DFT results

With DFT (r2SCAN), we obtain for rosenhahnite (Ca3Si3O8(OH)2) a mh at 11° to [100] of 4.4 m₀, an effective mass of holes at 4° to the b-axis of 5.2 m₀ and a mh at 11° to the (001) plane normal of 38 m₀.
Calculations on Rh2O3(III)-type diindium trioxide (at 600 K) with DFT (r2SCAN) yield an ω at 50% κph accumulation (100 nm grains) of 72 cm-1 and an ω at 90% κph accumulation (100 nm grains) of 181 cm-1.
With DFT (r2SCAN), we obtain for Sc3Zr3TaN8 (R-3m, No. 166) a plasma frequency ωp of 4.66 eV, an RMS Fermi velocity of 8.12 ×10⁵ m/s, an interconnect figure of merit ρλ of 18.4 ×10⁻¹⁶ Ω m², a plasma frequency along the direction where it is lowest of 4.64 eV, a ħω_p (max) of 4.66 eV and a resistivity × MFP along the best axis of 18.1 ×10⁻¹⁶ Ω m².
With r2SCAN+U, we obtain for BaCrF5 (C2/c, No. 15) a valence-band separation Ev1 − Ev2 within the VBM spin channel of 0.13 eV.
Calculations on Mg3PtAl3Sn2 (P-62m, No. 189) with DFT (r2SCAN) yield a DOS at the Fermi level of 0.15 per eV per atom.
Calculations on CaMg2AsP (P-3m1, No. 164) (2 + 2 superlattice) with PET-MAD-S 1.6 (machine-learned potential) yield a formation energy from the elements of -1.1 eV/atom.
With r2SCAN with HSE06 band edges, we obtain for the amorphous HfO2/crystalline NbTaN2 interface, with 7 O/nm² at the interface (remark: a learned potential made the glass; doubtful) a Schottky barrier to the valence band of 2.774 eV.
Calculations on Cs2CuBrCl6 (I4/mmm) with r2SCAN+rVV10 yield a splitting of the top two valence bands of 0.00 eV.
With r2SCAN+rVV10, we obtain for cubic LiF(100) on orthorhombic K2PtS2(011) a work of separation (WoS) of 0.341 J m-2, a smallest cross-interface atomic separation of 2.67 Å and an interfacial dipole shift of 0.219 eV.
Calculations on Zr6RhBi (Pm-3, No. 200) with DFT (r2SCAN) yield an electron occupation of the 6p subshell per bismuth atom of 3.5 and a centroid of the occupied Bi 6p PDOS (EF = 0) of -3.82 eV.
With hybrid DFT (HSE06), we obtain for V5Ni (Cmmm, No. 65) a lowest optical phonon frequency at Γ (imaginary shown as negative) of 96.48 cm-1.
With r2SCAN with spin–orbit coupling, we obtain for Ge2TeS (P21/m, No. 11) a spin splitting of the valence band of 0.00 meV, a valence-band spin-splitting coefficient α of 0.00 eV Å, a SOC-induced conduction-band spin splitting of 0.00 meV and a spin-splitting strength α in the conduction band of 0.00 eV Å.
Calculations on Ti2OF5 (Imm2, No. 44) with r2SCAN+U yield a density of 3.05 g/cm^3.
Calculations on Li2SnSe3 (Cc, No. 9) with HSE06+D3 yield a volume of 24 Å³/atom. In the lab, Li2SnSe3 (Cc) shows a volume of 25.08 Å³/atom (173 K, diffraction).
Calculations on Sr3BiO6 (P21/c, No. 14) with DFT (r2SCAN) yield a NN Bi–O separation of 2.08 Å and a NN Sr–O separation of 2.43 Å.
With SCAN, we obtain for B3AlN3As (Pm, No. 6) a density of states within about 0.4 eV of the Fermi energy of 0.135 states/eV per atom.
With DFT (r2SCAN), we obtain for La2CuAu3Si4 (P-4m2) a mean Bader charge on lanthanum atoms of 1.61 e, a mean Bader charge on copper atoms of -0.18 e, a mean Bader charge on gold atoms of -1.34 e and a mean Bader charge on silicon atoms of 0.24 e.
With DFT (r2SCAN), we obtain for Mg2Ni12P7 (P-6, No. 174) an interband contribution to ε2 at 0.5 eV of 74, an interband contribution to ε2 at 0.75 eV of 48, an interband contribution to ε2 at 1 eV of 38, an interband contribution to ε2 at 1.25 eV of 26, an interband contribution to ε2 at 1.5 eV of 19 and an interband contribution to ε2 at 2 eV of 15.
Calculations on Cs2AgAlF6 (Fm-3m) with hybrid DFT (HSE06) yield a magnetic moment of 0.0 μB/atom.
With r2SCAN+U, we obtain for Ba2CrPuO6 (Fm-3m, No. 225) an electron occupation of the 5f subshell per plutonium atom of 4.7, a barycentre of the filled part of the Pu 5f band referenced to the valence band edge Ev of -2.21 eV, an electron occupation of the 2p subshell per oxygen atom of 4.9 and a barycentre of the filled part of the O 2p band referenced to the valence band edge Ev of -2.69 eV.
Calculations on the (11-20) surface of Nb3VGa2C2 (P3m1) (4.6 Å film) with r2SCAN+D3(BJ) yield a vacuum work function of 3.8 eV.
Calculations on Zr6IrSn2 (P-62m, No. 189) with DFT (r2SCAN) yield a DOS at the Fermi level of 0.93 per eV per atom.
With r2SCAN with spin–orbit coupling, we obtain for Cs3Rb2NaAs2 (P3m1) a spin splitting of the valence band of 62 meV and a SOC-induced conduction-band spin splitting of 0.00 meV.
Calculations on YSiBO5 (P3121, No. 152) with DFT (r2SCAN) yield a NN B–O separation of 1.44 Å, a NN Si–O separation of 1.60 Å and a NN Y–O separation of 2.24 Å.
With DFT (r2SCAN), we obtain for ZrMo3B2C2 (Amm2, No. 38) a real permittivity ε′ at 633 nm of 3.1 and an ε2 at 633 nm of 21.
Calculations on Ca2ZnY (P4mm, No. 99) with DFT (PBEsol) yield a c13 of 19.95 GPa, a c33 of 47.32 GPa, a c44 of 18.71 GPa, a direction-averaged Drude plasma frequency of 2.373 eV, a ħω_p,ab of 2.371 eV and a Drude plasma energy ħω_p along the c axis of 2.378 eV.
With r2SCAN+D3(BJ), we obtain for MoWSe3Te (P3m1, No. 156) a volume of 22 Å³/atom.
Calculations on SnSb2Te4 (R-3m, No. 166) (-1.5% uniaxial strain along [1-100]) with r2SCAN+rVV10 yield a volume of 32 Å³/atom. In the lab, unstrained SnSb2Te4 (R-3m) shows a volume of 31.94 Å³/atom (diffraction).
With r2SCAN with spin–orbit coupling, we obtain for Li4AgCrCl8 (Cmmm, No. 65) an orbital moment per Cr atom (M ∥ a) of -0.017 Bohr magnetons.
With HSE06 with spin–orbit coupling, we obtain for conduction electrons in LaAlWO6 (P312, No. 149) a thermopower at 600 K for a doping level of 1e+18 cm⁻³ of -624 uV/K, a thermopower at 600 K for a doping level of 1e+19 cm⁻³ of -426 uV/K, a thermopower at 600 K for a doping level of 1e+20 cm⁻³ of -235 uV/K and a thermopower at 600 K for a doping level of 1e+21 cm⁻³ of -85 uV/K.
Calculations on CoAl6Si2 (P-62m, No. 189) with DFT (r2SCAN) (remark: metallic, and in good metals electrons carry most of the heat) yield an electronic thermal conductivity from the Wiedemann–Franz law at room temperature of 61 W/m-K, a K/μ of 1.53, a longitudinal speed of sound of 7.59 km/s, a transverse acoustic velocity of 4.49 km/s, a vm of 4.97 km/s, a Debye temperature of 599 K and a glass limit of κ_lat of 1.5 W/m-K.
With DFT (r2SCAN), we obtain for the 237Np Mössbauer effect in Np2N3 (Ia-3, No. 206) an average isomer shift relative to NpAl2 of -19 mm/s.